Computed values

compound  symmetry  experiment  theory  result
tetragonal Al4N2PAs  I-4  -  r2SCAN  softest optical mode frequency at q = 0 (negative if unstable) 170.2 cm^-1; Tr(κ_L)/3 at 300 K 45.02 W/m-K; κ_L perpendicular to c at 300 K 46.82 W/m-K; κ_L,c(300 K) 41.41 W/m-K; average lattice thermal conductivity of the isotopically pure crystal at 300 K 45.02 W/m-K
In  I-43d  In (I4/mmm): volume = 26.02 Å³/atom (diffraction)  r2SCAN+rVV10  cell volume per atom 25.8 Å3/atom